Computed values

compound & symmetry & experiment & theory & result \\
\hline
Pt$_3$Cu$_2$ & R$\bar{3}$m & - & r2SCAN meta-GGA & shear modulus 78 GPa; Young's modulus 209 GPa \\
La$_2$HfO$_5$ & Pnma & - & r2SCAN meta-GGA & shear modulus 54.6 GPa; Young's modulus 143 GPa; Poisson ratio 0.31; density 6.79 g/cm³; hydrostatic bulk modulus 122 GPa; universal anisotropy index 0.23 \\
Na$_2$BeGeO$_4$ & P2$_1$/c & - & r2SCAN meta-GGA & shear modulus 48.2 GPa; Young's modulus 121 GPa; Poisson ratio 0.26; density 3.50 g/cm³; hydrostatic bulk modulus 81.3 GPa; universal anisotropy index 0.31 \\
Ni3Sn-type LaAl3 & P63/mmc & density = 4.12 g/cm³ (X-ray density), bulk modulus = 63 GPa (high-pressure equation of state) & r2SCAN meta-GGA & shear modulus 41.7 GPa; Young's modulus 103 GPa; Poisson ratio 0.24; density 4.07 g/cm³; hydrostatic bulk modulus 64.4 GPa; universal anisotropy index 1.2 \\
BaMgPF & P4/nmm & - & r2SCAN meta-GGA & shear modulus 31.2 GPa; Young's modulus 77.9 GPa; Poisson ratio 0.25; density 3.96 g/cm³; hydrostatic bulk modulus 51.3 GPa; universal anisotropy index 0.35 \\
Cu$_7$Al$_3$ & C2/m & - & r2SCAN meta-GGA & shear modulus 46 GPa; Young's modulus 124 GPa \\
ScZrZn$_6$ & P$\bar{6}$m2 & - & r2SCAN meta-GGA & shear modulus 27.4 GPa; Young's modulus 75.4 GPa; Poisson ratio 0.37; density 6.84 g/cm³; hydrostatic bulk modulus 100 GPa; universal anisotropy index 4.3 \\
Cu2SnS3 & Imm2 & Cu2SnS3 (cubic, F-43m): density = 4.69 g/cm³ (X-ray density) & r2SCAN meta-GGA & shear modulus 29.6 GPa; Young's modulus 78.3 GPa; Poisson ratio 0.32; density 4.74 g/cm³; hydrostatic bulk modulus 74.5 GPa; universal anisotropy index 0.93 \\